Computed values

HfTiAsP (P6$_{3}$mc) by PBEsol+DMFT -> Sommerfeld parameter γ 3.228 mJ/(mol K²)
Hf6CrSb2 (P-62m) by r²SCAN -> E above hull 24 meV/atom, cohesive energy 5.56 eV/atom, density of states at the Fermi level 0.53 per eV per atom, γ$_{band}$ 11.25 mJ/(mol K²), density ρ 11.98 g/cm^3, E$_{form}$ (SOC) -0.369 eV/atom
Ca$_{2}$GaSbSe$_{5}$ (Cmc2$_{1}$) by r2SCAN+rVV10 -> phonon contribution to the entropy (T = 50 K) 47.7 J/(mol K), phonon contribution to the entropy (T = 100 K) 135.9 J/(mol K), phonon contribution to the entropy (T = 200 K) 266.4 J/(mol K), phonon contribution to the entropy (T = 298 K) 350.1 J/(mol K), phonon contribution to the entropy (T = 600 K) 504.0 J/(mol K), phonon contribution to the entropy (T = 1000 K) 618.3 J/(mol K)
Na3Mg(CO3)(PO4) (P21/m) by r²SCAN -> phonon contribution to the entropy (T = 50 K) 14 J/(mol K), phonon contribution to the entropy (T = 100 K) 62 J/(mol K), phonon contribution to the entropy (T = 200 K) 162 J/(mol K), phonon contribution to the entropy (T = 298 K) 243 J/(mol K), phonon contribution to the entropy (T = 600 K) 421 J/(mol K), phonon contribution to the entropy (T = 1000 K) 572 J/(mol K)
LaIrCu$_{4}$ (Cmmm) by r²SCAN -> E above hull 0.0 meV/atom, cohesive energy 4.74 eV/atom, density of states at the Fermi level 0.30 per eV per atom, γ$_{band}$ 4.20 mJ/(mol K²), density ρ 10.36 g/cm^3, E$_{form}$ (SOC) -0.297 eV/atom
NbPd$_{4}$Au$_{3}$ (I4/mmm) by r²SCAN -> E above hull 26 meV/atom, cohesive energy 4.39 eV/atom, density of states at the Fermi level 0.47 per eV per atom, γ$_{band}$ 8.88 mJ/(mol K²), density ρ 14.27 g/cm^3, E$_{form}$ (SOC) -0.261 eV/atom
Ti$_{5}$In$_{4}$Al (P4/mmm) by r²SCAN -> E above hull 5 meV/atom, cohesive energy 3.96 eV/atom, density of states at the Fermi level 0.59 per eV per atom, γ$_{band}$ 13.9 mJ/(mol K²), density ρ 6.50 g/cm^3
NiAs-type CrSb (P63/mmc) by r²SCAN -> E above hull 0.0 meV/atom, cohesive energy 3.16 eV/atom, density of states at the Fermi level 0.41 per eV per atom, γ$_{band}$ 1.92 mJ/(mol K²), density ρ 6.91 g/cm^3, E$_{form}$ (SOC) -0.147 eV/atom [experiment: Sommerfeld coefficient = 4 mJ/(mol K²) (from 0.45 to 20 K, from the heat capacity, on a single crystal), density = 7.11 g/cm³ (hexagonal, 298 K), formation enthalpy = -5.999 kJ/mol (powder, 298 K, high-temperature direct synthesis calorimetry)]